DFT results

DFT-r2SCAN predicts that TaMo5 (C2/m) has a B0 of 262 GPa.
DFT-r2SCAN predicts that Zr4C3P (R-3m, #166) has a B0 of 201 GPa.
DFT-r2SCAN gives MgPdTe (F-43m, #216) a B0 of 83 GPa.
DFT-PBEsol gives Zr2AgAuZn2 (P-6m2, #187) a B0 of 127 GPa.
DFT-r2SCAN predicts that Zr2Nb3Ga4 (P2_1/c, #14) has a B0 of 150 GPa.
DFT-r2SCAN gives HfTiSbP (P63mc) a B0 of 123 GPa.
DFT-r2SCAN gives Mn3GeC (I4/mcm) a B0 of 143 GPa.
DFT-r2SCAN gives MgV4Ru5 (P4/mmm, #123) a B0 of 212 GPa.
DFT-r2SCAN gives Ca2RuGe2 (C2/m, #12) a B0 of 65 GPa.
DFT-r2SCAN gives PdPt5 (Cmmm, #65) a B0 of 248 GPa.
revPBE+D3 gives Eu (Im-3m) a B0 of 15 GPa. When Eu (bcc, Im-3m) is measured, the bulk modulus is 8.3 GPa (300 K).
PET-OMat-S (machine-learned potential) gives MgLaZn (P-62m, #189) a B0 of 41 GPa.
DFT-r2SCAN predicts that Pr3Ag4Sn4 (Immm, #71) has a B0 of 76 GPa.
DFT-r2SCAN predicts that Nb2CrRu (Fm-3m, #225) has a B0 of 238 GPa.
r²SCAN+U gives CaBiCrO5 (Pbca, #61) a B0 of 72 GPa.
DFT-r2SCAN gives SrMg2Ag2In (P-3m1, #164) a B0 of 41 GPa.
DFT-r2SCAN predicts that diniobium carbide (P-3m1, #164) has a B0 of 234 GPa.
DFT-r2SCAN predicts that Sc2Zn3Ga3 (Pmmm) has a B0 of 89 GPa.
DFT-r2SCAN gives In2SiO5 (Pnnm, #58) a B0 of 114 GPa.
DFT-PBEsol predicts that FePdNi (P-6m2, #187) has a B0 of 202 GPa.
DFT-r2SCAN gives pyrochlore cadmium osmate a B0 of 188 GPa. As measured, it has a bulk modulus of 190.4 GPa (pyrochlore, single crystal, 4 K, high-pressure single-crystal X-ray diffraction).
DFT-r2SCAN gives Mo2MnB2 (P4/mbm, #127) a B0 of 276 GPa.
DFT-r2SCAN gives Ag6CdIn (P4/mmm, #123) a B0 of 94 GPa.
r²SCAN+rVV10 predicts that SrScPt (P4/nmm, #129) has a B0 of 47 GPa.
DFT-r2SCAN gives Y2Rh2Zn3 (C2/m, #12) a B0 of 101 GPa.
DFT-r2SCAN predicts that La2Au4Al3Sn (P-4m2, #115) has a B0 of 98 GPa.
DFT-r2SCAN predicts that HfZr2TiCu2 (P4mm, #99) has a B0 of 121 GPa.
MACE-MPA-0 (machine-learned potential) predicts that NiCu2Al (I4/mmm, #139) has a B0 of 141 GPa.
DFT-r2SCAN gives Y5ScCu4 (P4/mmm, #123) a B0 of 66 GPa.
DFT-r2SCAN predicts that Ag2NiMn2S6 (C2/m, #12) has a B0 of 47 GPa.
DFT-r2SCAN predicts that L12 CrPd3 (Pm-3m, #221) has a B0 of 169 GPa.
DFT-r2SCAN predicts that SrCu3Si (P4/nmm, #129) has a B0 of 82 GPa.